Computed values

compound; symmetry; case; functional; result; lab value
MoP; I4_1md, No. 109; -; PET-OMAD-S (machine-learned potential); "lowest q = 0 optical phonon frequency ν_opt (minus sign if imaginary) 143.4 cm⁻¹; directionally averaged linear coefficient of thermal expansion (CTE) at 300 K 6.073 ×10⁻⁶ K⁻¹; macroscopic Grüneisen parameter at 300 K 1.591; molar heat capacity at constant pressure and 300 K 43.08 J/(mol K); third-law entropy at 298.15 K 44.44 J/(mol K)"; -
Ti2AlC MAX phase; -; temperature: 300; self-consistent phonons (a learned potential corrected by PBEsol, on DFT's structure as the potential relaxed it when warm); "S_vib(300 K) from SCPH with a PBEsol-corrected MLIP 72.0 J/(mol K); dynamical stabilization temperature (SCPH, PBEsol-corrected potential) 0.0 K"; -
NaCl-type RbI; -; -; DFT-PBEsol; "directionally averaged linear coefficient of thermal expansion (CTE) at 300 K 41.22 ×10⁻⁶ K⁻¹; macroscopic Grüneisen parameter at 300 K 1.615; molar heat capacity at constant pressure and 300 K 52.52 J/(mol K); third-law entropy at 298.15 K 118.20 J/(mol K)"; linear thermal expansion coefficient 39.2 10⁻⁶/K (283 K), Grüneisen parameter 1.5 (expansion), heat capacity 51.6 J/(mol K) (283 K), standard entropy 118 J/(mol K) (298.15 K, evaluated compilation)
kesterite Cu2ZnGeS4; -; -; PBEsol, harmonic; "upper bound over lower bound of the lowest phononic bandgap from DFT-PBEsol (taken as 1 without a gap) 1.38; PBEsol zero-point energy 39.9 meV atom⁻¹; vibrational entropy at 298 K (PBEsol) 236.8 J/(mol K)"; -
SrNiN; Cmcm, No. 63; -; PET-OMat, harmonic (on a structure that the potential relaxed and DFT didn't); "upper edge divided by lower edge of the lowest-frequency gap in the phonon spectrum computed with a machine-learning force field (1 without a gap) 1.52; EZP (ML potential) 45.8 meV atom⁻¹; vibrational entropy at 298 K by a learned potential 87.0 J/(mol K); harmonic vibrational heat capacity at T = 298 K using a machine-learning force field (MLFF) 64.5 J/(mol K)"; -
Li2GeWO6; R3, No. 146; -; PBEsol, harmonic; "upper bound over lower bound of the lowest phononic bandgap from DFT-PBEsol (taken as 1 without a gap) 1.06; PBEsol zero-point energy 72.8 meV atom⁻¹; vibrational entropy at 298 K (PBEsol) 164 J/(mol K); isochoric heat capacity at T = 298 K from harmonic lattice dynamics (DFT-PBEsol) 184 J/(mol K)"; -
L10 CuPd; -; -; PET-OMAD-S (machine-learned potential); "directionally averaged linear coefficient of thermal expansion (CTE) at 300 K 14.23 ×10⁻⁶ K⁻¹; macroscopic Grüneisen parameter at 300 K 2.368; molar heat capacity at constant pressure and 300 K 48.78 J/(mol K); third-law entropy at 298.15 K 70.18 J/(mol K)"; -
InAs; -; -; DFT-PBEsol; "directionally averaged linear coefficient of thermal expansion (CTE) at 300 K 4.826 ×10⁻⁶ K⁻¹; macroscopic Grüneisen parameter at 300 K 0.581; molar heat capacity at constant pressure and 300 K 47.68 J/(mol K); third-law entropy at 298.15 K 78.42 J/(mol K)"; linear thermal expansion coefficient 5.2 10⁻⁶/K, Grüneisen parameter 0.54 (298 K), heat capacity 48 J/(mol K) (298 K), standard entropy 75.7 J/(mol K) (single crystal, 298 K)